DFT results

When cubic PdIn7Au4 [P-43m] is calculated with r²SCAN+SOC, the calculated band gap Eg is 0.00 eV.
When Fe3Cd2B2 [Cmmm] is calculated with PBEsol+DMFT, the calculated band gap Eg is 0.00 eV.
When orthorhombic Al2NiIr2Zr3Mg [Amm2] is calculated with WC, the calculated band gap Eg is 0.00 eV.
When Ag6OsF12 [R-3] is calculated with HSE06 hybrid DFT, the calculated band gap Eg is 0.22 eV.
We ran HSE06 hybrid DFT on tetragonal Hg4PbSe2Te3 [I-4m2] and found that its calculated band gap Eg is 0.50 eV.
We ran GGA-PBEsol on the orthorhombic IrCr (1 0 0) surface [Pmma] (6.3 Å thick film) and found that its calculated band gap Eg is 0.00 eV.
When cubic InMgLaCa [F-43m] is calculated with r2SCAN meta-GGA, the calculated band gap Eg is 0.00 eV.
When RbHgInBr6 [P312] (on the lattice of CsHgInBr6) is calculated with DD-PBE0 (remark: doubtful: a control may not isolate what it is meant to, or may not be quite as described), the calculated band gap Eg is 4.59 eV.
We ran GW (G₀W₀@r²SCAN) on trigonal ScAgP2S6 [P-31c] and found that its calculated band gap Eg is 3.31 eV.
We ran HSE06 hybrid DFT on monoclinic GdSrLiS3 [C2/m] and found that its calculated band gap Eg is 2.55 eV.
When monoclinic HfCu2SeS2 [C2/m] is calculated with HSE06 hybrid DFT, the calculated band gap Eg is 1.49 eV.
We ran r²SCAN+SOC on Si5CGe4 [I-4m2] and found that its calculated band gap Eg is 0.00 eV.
When half-Heusler PtTiGe (+1.5% uniaxial strain parallel to [110]) is calculated with HSE06 hybrid DFT, the calculated band gap Eg is 1.58 eV.
When orthorhombic PdRb2F2Br2 [Pmm2] (in the unit cell of Rb2PdF2Cl2) is calculated with HSE06 hybrid DFT, the calculated band gap Eg is 2.47 eV.
When monoclinic TlPF4 [C2] is calculated with r²SCANh, the calculated band gap Eg is 5.14 eV.
We ran HSEsol on rhombohedral zirconium(IV) nitride [R-3m] and found that its calculated band gap Eg is 1.86 eV. In experiments on Zr3N4 (phase not stated), the band gap is 2.2 eV (approximate value).
We ran HSE06 hybrid DFT on tetragonal SrLi2GeS4 [I-42m] and found that its calculated band gap Eg is 3.29 eV. Experimentally, SrLi2GeS4 (I-42m) has a band gap of 3.75 eV (powder, optical absorption edge).
When tetragonal Cu2Pd4Mg2B [I4/mmm] is calculated with r2SCAN meta-GGA, the calculated band gap Eg is 0.00 eV.
When orthorhombic NiMo2W3 [Amm2] is calculated with HSE06 hybrid DFT, the calculated band gap Eg is 0.00 eV.
We ran r2SCAN meta-GGA on monoclinic NbOs3K2O12 [C2] and found that its calculated band gap Eg is 0.05 eV.
When the tetragonal CuCo4Sc5 (1 1 0) surface [P4/mmm] (8.7 Å thick film) is calculated with HSE06 hybrid DFT, the calculated band gap Eg is 0.00 eV.
When La4ZnSe2S [P2/m] is calculated with HSE06 hybrid DFT, the calculated band gap Eg is 0.00 eV.
When Nb6NiAu [Pm-3] is calculated with r²SCAN+rVV10, the calculated band gap Eg is 0.00 eV.
When monoclinic Sr2BaTeSe2 [Cc] is calculated with DD-RSH-CAM, the calculated band gap Eg is 3.10 eV.